Calculated properties

PBEsol+DMFT predicts that AlNi2Ta (space group Fm-3m) has an electronic heat capacity coefficient γ of 5.524 mJ/(mol K²). As measured, AlNi2Ta (Fm-3m) has a Sommerfeld coefficient of 10.008 mJ/(mol K²) (Heusler).
PBEsol+DMFT predicts that CoRh (space group P-3m1) has an electronic heat capacity coefficient γ of 28.38 mJ/(mol K²).
PBEsol+DMFT predicts that Pd2Y (space group Fd-3m) has an electronic heat capacity coefficient γ of 2.586 mJ/(mol K²).
PBEsol+DMFT predicts that RuCo3Ag (space group R3m) (at 8 GPa) has an electronic heat capacity coefficient γ of 49.195 mJ/(mol K²).
PBEsol+DMFT gives Co3CuPt3 (space group Cm) an electronic heat capacity coefficient γ of 162.19 mJ/(mol K²).
PBEsol+DMFT gives Ni4Os (space group Immm) an electronic heat capacity coefficient γ of 18.795 mJ/(mol K²).
PBEsol+DMFT gives Al2NiRh (space group Fm-3m) an electronic heat capacity coefficient γ of 6.132 mJ/(mol K²).
PBEsol+DMFT gives Pb2Pd (space group I4/mcm) an electronic heat capacity coefficient γ of 3.906 mJ/(mol K²). Measurements on it find a Sommerfeld coefficient of 6.33 mJ/(mol K²) (by heat capacity, on a single crystal).
PBEsol+DMFT gives C2N3Nb6O (space group Cm) an electronic heat capacity coefficient γ of 5.00 mJ/(mol K²).
PBEsol+DMFT predicts that AgNi4Se8 (space group F-43m) has an electronic heat capacity coefficient γ of 25.04 mJ/(mol K²).
PBEsol+DMFT gives Ca2Ni9Sr (space group R-3m) an electronic heat capacity coefficient γ of 76.73 mJ/(mol K²).
PBEsol+DMFT predicts that Cr8Mn3Si5 (space group Pm-3m) has an electronic heat capacity coefficient γ of 209.8 mJ/(mol K²).
PBEsol+DMFT gives AuV (space group P4/nmm) (using the TiAu cell parameters) an electronic heat capacity coefficient γ of 22.98 mJ/(mol K²).
PBEsol+DMFT predicts that Co6FeHf2 (space group C2/m) ((010) biaxial strain, ε = +2%) has an electronic heat capacity coefficient γ of 109.71 mJ/(mol K²).
PBEsol+DMFT gives VSn3S7Se (space group P3m1) an electronic heat capacity coefficient γ of 88.42 mJ/(mol K²).
PBEsol+DMFT gives the (010) surface of Ti2Cu3Al (space group Cmmm) (19.0 Å film) an electronic heat capacity coefficient γ of 24.960 mJ/(mol K²).